DFT results

Task: estimate the r2SCAN result for ordered SrCu2In0.5Ga1.5 [P-4m2, no. 115].
Answer: cell volume per atom 20 Å³/atom

Task: estimate the r2SCAN result for Ag2Mg2Pd3 [R-3m, no. 166].
Answer: cell volume per atom 17 Å³/atom

Task: estimate the r2SCAN result for ScZr2Sn [P4/mmm].
Answer: cell volume per atom 22 Å³/atom

Q: What does SevenNet-l3i5 (machine-learned potential) give for Co3Si [Pm-3m, no. 221]?
A: The cell volume per atom is 11 Å³/atom.

Q: What does PBEsol give for FeLaO3 [P4/mbm, no. 127] (remark: doubtful)?
A: The cell volume per atom is 11 Å³/atom.
As measured, FeLaO3 (Pnma) has a volume of 12.14 Å³/atom (275 K, diffraction).

Q: What does PBEsol give for Hf2Mo [C2/m]?
A: The cell volume per atom is 19 Å³/atom.

Q: What does r²SCAN+rVV10 give for MgZr3O [Pm-3m]?
A: The cell volume per atom is 18 Å³/atom.

Q: What does r²SCAN+rVV10 give for Ca16Sb2Si3Te7 [P1, no. 1]?
A: The cell volume per atom is 29 Å³/atom.

Task: estimate the r2SCAN result for GaRh7 [Fm-3m, no. 225].
Answer: cell volume per atom 14 Å³/atom

Q: What does GAM give for AgCa2GaRh [Imm2, no. 44]?
A: The cell volume per atom is 24 Å³/atom.

Task: estimate the r2SCAN result for ScCo3Si2 [P6/mmm].
Answer: cell volume per atom 13 Å³/atom

Q: What does r²SCAN+rVV10 give for BrCdCl2Cs [P4/mmm, no. 123]?
A: The cell volume per atom is 30 Å³/atom.

Q: What does vdW-DF3-opt1 give for Al2Ca6O [Fm-3m, no. 225]?
A: The cell volume per atom is 26 Å³/atom.

Q: What does LDA give for Sc6Ru3Au2 [Immm]?
A: The cell volume per atom is 18 Å³/atom.

Q: What does r²SCAN+U give for CuNiO3Zn [Cm, no. 8]?
A: The cell volume per atom is 10 Å³/atom.

Task: estimate the r2SCAN result for B2BaS6 [Cmce, no. 64].
Answer: cell volume per atom 22 Å³/atom